Computed values

compound, symmetry, case, method, remark, result, expt.
BaAg intermetallic, Pnma, -, r²SCAN, -, "RMS atomic displacement (Ba, a axis, 298 K) 0.141 Å; b-axis RMS displacement of Ba at 298 K 0.141 Å; rms displacement of Ba along c at 298 K 0.142 Å; RMS atomic displacement (Ag, a axis, 298 K) 0.150 Å; b-axis RMS displacement of Ag at 298 K 0.140 Å; rms displacement of Ag along c at 298 K 0.156 Å", -
TaAsO₄, P1̄, -, r²SCAN, -, incompressibility 58 GPa, -
sodium molybdenum oxide (Na₃MoO₄), Pmn2₁, temperature: 300, Boltzmann equation in the hybrid HSE06, "without scattering by spins, k-mesh untested", orientationally averaged κ_ph at T = 300 K from the BTE with HSE06 force constants 3.65 W/(m·K); LTC in the most thermally resistive direction at 300 K from the phonon Boltzmann equation at the HSE06 level 2.98 W/(m·K); max-to-min anisotropy ratio of the phonon thermal conductivity at 300 K from HSE06 BTE calculations 1.35, -
HfTe₅(021) on Ge₂ON₂(100), -, -, r2SCAN+rVV10, -, d_min (film–substrate) 2.05 Å; interface dipole -3.05 eV, -
BaCaMg6La4, I4/mmm, -, r²SCAN, -, volume per atom 33.1 A^3/atom, -
copper scandium sulfide (CuScS₂), C2/m, -, HSE06, -, calculated minimum direct band gap 1.97 eV; calculated E_g^SOC 1.74 eV, "CuScS2 (P3m1): smallest direct gap = 2.3 eV (optical absorption), band gap = 2.05 eV (powder, diffuse reflection spectroscopy)"
barium gallium telluride (BaGa₄Te₇), Pmn2₁, -, r2SCAN+rVV10 shifted to the HSE06 gap, -, refractive index at 589 nm for light polarized along a 3.66; refractive index along the b axis at 589 nm 3.61; RI at 589 nm (along c) 3.37, -
Ba2Ga6O11, Pnnm, "K on Ba's site, site 4g at 0.03 0.15 0", DD-RSH-CAM, further charges may be stable, E(0/-1) - E_VBM 2.11 eV; E_CBM - E(0/-1) 4.17 eV, -
CoNi₂Al₃ intermetallic, P4/mmm, -, GGA-PBEsol, -, formation energy from the elements -0.66 eV per atom, -
chromium silicide (CrSi₂), Fddd, -, r²SCAN, -, pressure derivative of the band gap 7.4 meV/GPa; calculated V(dE_g/dV) -1.59 eV; calculated volume deformation potential of the minimum direct band gap -1.90 eV; hydrostatic bulk modulus 215 GPa, CrSi2 (P6222): bulk modulus = 172 GPa (single crystal)
U2HfS6, C2/m, -, r2SCAN+rVV10, -, calculated band gap of the insulating spin channel 2.15 eV, -
Ag₂ZnSiO₄, I4̄, -, r²SCAN, -, mean force-constant self-term for Ag 49 N/m; mean force-constant self-term for Zn 181 N/m; mean force-constant self-term for Si 674 N/m; mean force-constant self-term for O 270 N/m, -
neptunium beryllium phosphide (NpBeP), P6₃/mmc, -, r²SCAN, -, plasma frequency ω_p 2.38 eV; RMS Fermi velocity 3.20 ×10⁵ m/s; ρλ 30.4 ×10⁻¹⁶ Ω m²; plasma frequency along the direction where it is lowest 2.02 eV; maximum plasma energy ħω_p 2.54 eV; resistivity × MFP along the best axis 27.1 ×10⁻¹⁶ Ω m², -
magnesium niobium oxide (MgNb₂O₆), P4₂/mnm, -, r²SCAN, -, hole effective mass m_h* in the (001) plane 1.8 m0; c-axis hole effective mass 2.5 m0, -
FeCo₃ intermetallic, P4/mmm, lattice fixed to that of FeRu₃, GGA-PBEsol, -, DOS within ~0.4 eV of E_F 1.745 states/eV per atom; spin polarisation of the electronic states near the Fermi level -33.78 %; maximum atom-resolved spin moment 2.767 Bohr magnetons; K_MCA (> 0 for an easy axis) -1.021 MJ/m³; M_orb for the most magnetic atomic species 0.088 Bohr magnetons, -
Rb2ZnSnTe4, I-42m, -, r2SCAN+rVV10, -, rubidium 4p occupation number per atom 6.0; band center ε_4p − E_VBM of occupied Rb states -11.03 eV; zinc 3d occupation number per atom 10; band center ε_3d − E_VBM of occupied Zn states -6.39 eV; tin 5s occupation number per atom 1.4; band center ε_5s − E_VBM of occupied Sn states -7.54 eV, -